Computed values

monoclinic Ca₃La₂O₁₄Sb₃ [C2/m] by HSE06 => calculated band gap 0.00 eV
monoclinic InRb₃Se₃ [C2/m] by r2SCAN+rVV10 => calculated band gap 2.34 eV
2H-MoSe₂ [P6₃/mmc] by HSE06 with spin-orbit coupling => calculated band gap 1.34 eV; vs experiment: band gap = 1.11 eV
rhombohedral F₃In [R-3c], biaxially strained by +0.75% in the (0001) plane by PBE0@PBE => calculated band gap 7.09 eV; vs experiment: unstrained F3In (R-3c): band gap = 8.2 eV